First-principles data

KInSe₂ (P3̄m1), lattice parameters set to KScSe₂ values / HSE06 hybrid DFT / computed smallest direct gap 2.323 eV [lab value: KInSe2 (C2/c): optical gap 2.71 eV (at an unstated temperature, from a Tauc plot of absorption, on a film)]